DFT results

[r2SCAN+SOC] Ru3WTaTi [#156]: E_form = -0.27 eV atom⁻¹
[r²SCAN] IrLa2Rb2O7 [#167]: E_form = -2.31 eV atom⁻¹
[r²SCAN] CoZr3B7 [#63]: E_form = -0.84 eV atom⁻¹
[PET-OMat-S (machine-learned potential)] CrMnCo4Al2 [R-3m]: E_form = -0.32 eV atom⁻¹
[MS2] Ir4ZrY3 [#123] (remark: doubtful: it includes the strain energy of another functional's geometry): E_form = -0.74 eV atom⁻¹
[r²SCAN] Ga3Cu2Y [#12]: E_form = -0.44 eV atom⁻¹
[r²SCAN] IrMoTi3 [#107]: E_form = -0.48 eV atom⁻¹
[r²SCAN] CaMg3Al2 [C2/m]: E_form = -0.08 eV atom⁻¹
[HSE] Re2Nb2Ba3O12 [#224]: E_form = -2.50 eV atom⁻¹
[GGA-PBEsol] InAu2 [#63]: E_form = -0.11 eV atom⁻¹
[HSE] ordered InP0.75Sb0.25 [#25]: E_form = -0.28 eV atom⁻¹
[r2SCAN+rVV10] PaOCl [#12]: E_form = -2.88 eV atom⁻¹
[r2SCAN+rVV10] Ca3HgCl8 [R-3m]: E_form = -2.28 eV atom⁻¹
[r²SCAN] Fe0.75Ni2.25Ge [#221], randomly mixed alloy: E_form = -0.16 eV atom⁻¹
[r²SCAN] AuPt3Ba2Ge4 [#115]: E_form = -0.73 eV atom⁻¹
[r2SCAN+rVV10] Bi2Sr5Sb2 [#64]: E_form = -1.17 eV atom⁻¹
[r2SCAN+U] CrP2O7 [P-1]: E_form = -2.25 eV atom⁻¹
[r²SCAN] Ga7AgSr2 [#115]: E_form = -0.45 eV atom⁻¹
[HSE] Pt2Co5 [#12] (remark: doubtful: it includes the strain energy of another functional's geometry): E_form = -0.25 eV atom⁻¹
[r²SCAN] Nb2O3 [C2/c]: E_form = -2.55 eV atom⁻¹
[r²SCAN] MoCu2O3 [#71]: E_form = -1.07 eV atom⁻¹
[r²SCAN] AlCu3 [#223]: E_form = -0.15 eV atom⁻¹; vs lab value: AlCu3 (phase not stated): formation enthalpy -16.8 kcal/mol (298 K)
[r²SCAN] Al2Ga3Y [#164]: E_form = -0.33 eV atom⁻¹
[HSE] GaSrP [#129]: E_form = -0.75 eV atom⁻¹
[r²SCAN] AlIn8La2 [#123]: E_form = -0.41 eV atom⁻¹
[r2SCAN+rVV10] MgBaSe2 [#63]: E_form = -1.91 eV atom⁻¹
[HSE] AgCd3Ta6 [#38]: E_form = 0.15 eV atom⁻¹
[r²SCAN] Pd4TiHf2Sb4 [#6]: E_form = -0.63 eV atom⁻¹
[r²SCAN] TiCoCuGa [F-43m]: E_form = -0.34 eV atom⁻¹
[r²SCAN] Zr36C18O12N [#12], NM calculation: E_form = -1.71 eV atom⁻¹
[revTPSS] CrB-type PdZr: E_form = -0.63 eV atom⁻¹; vs lab value: PdZr (Cm): formation enthalpy -122.6 kJ/mol (high-temperature mixing calorimetry at 1400 K)
[HSE] Al2NiPt4Ge3 [#38] (remark: doubtful: it includes the strain energy of another functional's geometry): E_form = -0.48 eV atom⁻¹